| formula | space group | system | measured | functional | result |
|---|---|---|---|---|---|
| Cs4Cu2PdS6 | C2/m | element: Cu | - | harmonic phonons in HSE06 (as a correction to r²SCAN's) | upper-to-lower edge frequency ratio of the lowest phonon band gap (HSE06, 1 if no gap) 1.34; HSE06 zero-point energy 29.7 meV atom⁻¹; HSE06 vibrational entropy S_vib at 298 K 534 J/(mol K); heat capacity at 298 K in the harmonic approximation (HSE06) 302 J/(mol K); average vibrational frequency of Cu (HSE06) 206 1/cm; ⟨F⟩_Cu (HSE06) 226 N/m |
| zincblende gallium antimonide (GaSb) | - | - | linear thermal expansion coefficient = 6.1 10⁻⁶/K (cubic, single crystal, 300 K), Grüneisen parameter = 0.75 (high-temperature value, thermal expansion), heat capacity = 48.5 J/(mol K) (298.15 K), standard entropy = 76.1 J/(mol K) (298 K) | DFT (PBEsol) | average linear CTE at room temperature 6.458 10⁻⁶/K; Grüneisen γ(300 K) 0.728; heat capacity at constant pressure (300 K) 47.80 J/(mol K); entropy at 298.15 K 77.32 J/(mol K) |
| shandite-type Ni3Pb2Se2 | R-3m | - | - | PET-OMAD-S (machine-learned potential) | entropy at 298.15 K 306.32 J/(mol K) |
| LiIrAl2 | Fm-3m, cubic | - | - | DFT (PBEsol) | frequency of the lowest Γ-point optical mode (negative values denote imaginary frequencies) 210.8 1/cm; average linear CTE at room temperature 10.15 10⁻⁶/K; Grüneisen γ(300 K) 1.663; heat capacity at constant pressure (300 K) 87.88 J/(mol K); entropy at 298.15 K 98.76 J/(mol K) |
| cubic boron arsenide (BAs) | - | P = 3 GPa | BAs (F-43m) at ambient pressure: Grüneisen parameter = 0.82 (295 K, from measured expansion), standard entropy = 31.5 J/(mol K) (298 K); BAs (zinc blende, F-43m) at ambient pressure: linear thermal expansion coefficient = 4.2 10⁻⁶/K (300 to 773 K, powder XRD); BAs (zincblende, F-43m) at ambient pressure: heat capacity = 31.4 J/(mol K) (300 K) | DFT (PBE) | average linear CTE at room temperature 3.824 10⁻⁶/K; Grüneisen γ(300 K) 0.798; heat capacity at constant pressure (300 K) 34.30 J/(mol K); entropy at 298.15 K 31.44 J/(mol K) |
| gamma-zirconium monohydride (ZrH) | P42/mmc, tetragonal | element: H | - | a learned potential, harmonic, at constant volume, on a structure that the potential relaxed and DFT didn't | MLIP harmonic CV(298 K) 25.8 J/(mol K) |
| NaCl-type PaAs | - | - | - | PBEsol, quasi-harmonic to first order, at constant pressure | molar heat capacity Cp at room temperature using the PBEsol functional 50.0 J/(mol K) |
| half-Heusler MgPdSb | F-43m | - | - | PET-OMAD-S (machine-learned potential) | frequency of the lowest Γ-point optical mode (negative values denote imaginary frequencies) 150.6 1/cm; average linear CTE at room temperature 13.66 10⁻⁶/K; Grüneisen γ(300 K) 1.791; heat capacity at constant pressure (300 K) 72.78 J/(mol K); entropy at 298.15 K 108.15 J/(mol K) |